With DFT-PBEsol, we obtain for C4 Hf5 P1 [Immm] (remark: without LO-TO splitting) a highest Γ-point phonon frequency of 623 cm^-1.
Calculations on CsAcVS4 [P21/m] with r2SCAN+rVV10 yield a volume per atom of 29.8 A^3/atom.
With r2SCAN+rVV10, we obtain for SbAs [P213] a closest Sb–As contact distance of 2.68 Å.
Calculations on As1 Sc4 Sn1 Te2 [P2/m] with r2SCAN-L (remark: doubtful: it includes the strain energy of another functional's geometry) yield a ΔHf of -1.18 eV/atom.
Calculations on interstitial S in AgCu2AsS4 [I-42m] with r2SCAN with HSE06 band edges yield a (+/0) thermodynamic transition level above the valence band edge of 0.57 eV and a (+/0) thermodynamic transition level below the conduction band edge of 0.63 eV.
With DFT (r2SCAN), we obtain for C2 Hf1 N1 V2 [P3m1] (keeping the HfTi2C2N lattice) a computed energy band gap of 0.00 eV.
With DFT (r2SCAN), we obtain for TiMoSe4 [P-6m2] an electronic DOS in a window of about ±0.2 eV centered on the Fermi energy of 0.237 states/eV per atom.
Calculations on GdCuW2O8 [P-1] with DFT (r2SCAN) yield an absolute value of the spin moment μS at the Gd site (SOC included) of 6.83 μB and a total spin moment (SOC included) of 6.97 μB per formula unit.
Calculations on Ba1 Pd1 Se3 Y1 [Pnma] with r2SCAN+rVV10 yield a centre of gravity of the occupied Se 4p states with respect to the Fermi energy of -2.78 eV.
With r2SCAN+rVV10, we obtain for La2 Pd2 Te1 [P4/mbm] an orbital-resolved DOS at EF for La 5d (eV⁻¹ per La atom) of 0.45, an orbital-resolved DOS at EF for La 4f (eV⁻¹ per La atom) of 0.052, an orbital-resolved DOS at EF for Pd 4d (eV⁻¹ per Pd atom) of 0.064, an orbital-resolved DOS at EF for Te 5s (eV⁻¹ per Te atom) of 0.010 and an orbital-resolved DOS at EF for Te 5p (eV⁻¹ per Te atom) of 0.076.
With DFT (r2SCAN), we obtain for Ga1 Lu1 O1 [R-3] a crystallographic density Dx of 9.15 g/cc, an energy relative to competing phases of 74 meV atom⁻¹, a cohesive energy of 5.63 eV/atom and a DOS(EF) of 0.12 per eV per atom.
Calculations on Ag1 S2 Sc1 [I-42d] with hybrid DFT (HSE06) (remark: doubtful) yield a directionally averaged hole effective mass (harmonic mean) of 1.462 m_0.
With r2SCAN+rVV10 shifted to the HSE06 gap, we obtain for CsRbNbI6 [C2] a refractive index n for 589 nm light polarised almost normal to the a–b plane of 2.28, a n (E ∥ b, λ = 589 nm) of 2.69 and a refractive index at 589 nm in a direction 4° from the a axis of 2.75.
With PBEsol ΔSCF, scaled to measurement, we obtain for gamma-Ca2SiO4 [Pnma] (site: Ca2) an estimated energy of the first Ce³⁺ 4f–5d absorption band of 3.35 eV.
Calculations on Al1 Cu1 Ni2 [P4/mmm] with PET-OMAD-S (machine-learned potential) yield a GH of 80.56 GPa, a polycrystalline Young's modulus (Hill) of 209.1 GPa, a C11 of 254.3 GPa, a C12 of 114.5 GPa, a C13 of 149.8 GPa and a C33 of 212.9 GPa.
Calculations on Mo6 Nb1 Ti1 [Amm2] with DFT (r2SCAN) yield an unscreened Drude ħω_p of 6.73 eV, a smallest eigenvalue of the unscreened plasma frequency tensor of 6.42 eV, a lowest plasmon energy ħω_pl of 11.14 eV, a plasmonic figure of merit −ε′/ε″ at 633 nm of 0.10, a solar absorptance at zero transmittance of 32 % and a T_lum (film thickness 10 nm) of 15 %.
Calculations on Br8 Pa1 Pb1 Tl2 [P2/m] with r2SCAN+rVV10 yield a distance to the convex hull of 79 meV atom⁻¹, a cohesive energy of 3.45 eV/atom, a crystallographic density Dx of 5.38 g/cc and a heat of formation with spin-orbit effects included of -1.183 eV/atom.
With r2SCAN+rVV10, we obtain for Pbam PbZrO3(001) on Fm-3m MgO(100) an ideal work of separation of 2.01 J/m2, a minimum atom–atom distance between film and substrate of 2.09 Å and an interfacial dipole of -0.00240 eV.
With r2SCAN+rVV10 shifted to the HSE06 gap, we obtain for Br3 Cl3 K1 Ta1 [R3m] a long-wavelength refractive index of 1.96, an electronic contribution to the dielectric constant of 3.83, a refractive index at 589 nm of 2.08, a Δn (long-wavelength limit) of 0.009, a Δn at 589 nm of 0.028 and an Abbe's number of 8.1.
Calculations on holes in Al2GeO5 [Cmcm] with r2SCAN + SOC yield a Seebeck coefficient at 900 K and a carrier concentration of 1e+18 cm⁻³ of 874 μV K⁻¹, a Seebeck coefficient at 900 K and a carrier concentration of 1e+19 cm⁻³ of 676 μV K⁻¹, a Seebeck coefficient at 900 K and a carrier concentration of 1e+20 cm⁻³ of 478 μV K⁻¹ and a Seebeck coefficient at 900 K and a carrier concentration of 1e+21 cm⁻³ of 282 μV K⁻¹.
Calculations on Mg3(PO4)2·22H2O [P-1] with r2SCAN+rVV10 yield an electron m* at 3° relative to the c axis of 0.53 m_0 and an effective mass of electrons in the plane perpendicular to that direction of 0.51 m_0.
Calculations on Ba2 Ge1 O2 Te2 [P21/m] with r2SCAN+rVV10 yield a volume per atom of 26.0 A^3/atom.
With r2SCAN+U, we obtain for Mn1 O3 Pb1 [Pm-3m] a volume magnetization μ0M of 0.61 T and a degree of spin polarisation at the Fermi energy of 89 %.
Calculations on Cu1 Ni1 Sb2 [P-3m1] (+2% (11-20) biaxial strain) with DFT (r2SCAN) yield a volume per atom of 18.7 A^3/atom. Experiment gives unstrained Cu1 Ni1 Sb2 (P-3m1) a volume of 18.26 Å³/atom (diffraction).
Calculations on a random alloy of MoC0.733P0.267 [P-6m2] with DFT (r2SCAN) yield a ΔHf of -0.16 eV/atom.
With r2SCAN+rVV10, we obtain for MgCu2-type ScNi2(111) on a hexagonal K3P(0001) substrate (remark: this method failed a lab check: work of separation) an ideal work of separation of 0.931 J/m2.
With hybrid DFT (HSE06), we obtain for selenium replacing silicon at the interface between TiSi(111) and Si(001) (at a coverage of 1.12 × 10¹⁴ atoms cm⁻²) (remark: an idealized interface; the same calculation in r2SCAN failed its lab check) a Schottky barrier height for electrons, φBn of 0.66 eV and a hole barrier height of 0.49 eV.
Calculations on the (110) surface of B1 Rh2 Zn1 [Cmcm] (5.6 Å thin film) with DFT (r2SCAN) yield a surface formation energy of 2.17 J/m2.
With r2SCAN with HSE06 band edges, we obtain for a Cl dopant on an O site in La6 O12 W1 [R-3] (Wyckoff site 18f, x = 0.04, y = 0.86, z = 0.89) a zero-phonon line (ZPL) for hole capture at q = 0 of 3.67 eV, a dFC (hole capture, initial charge state 0) of 0.97 eV, a mean phonon energy ħω for hole capture at q = 0 of 71 meV, a HR factor S, lower limit (h⁺ capture, charge state 0) of 13.6, a ΔEb (classical, nonradiative hole capture, q = 0) of 1.87 eV and an emission peak energy for radiative hole capture in charge state 0 of 2.70 eV.
With r2SCAN with HSE06 band edges, we obtain for a Zn dopant on an In site in In1 P1 S4 [I-4] a PL band width W(300 K) for electron capture by the 0 state of 0.49 eV.
With DFT-PBEsol, we obtain for Ag1 Cs1 Rb1 Sb1 [Ama2] (-1.5% (001) biaxial strain) (remark: doubtful) a static relative permittivity of 11.7.
With r2SCAN+rVV10, we obtain for the (0001) surface of Ga2 Hf1 S4 [P3m1] a surface formation energy of 0.13 J/m2.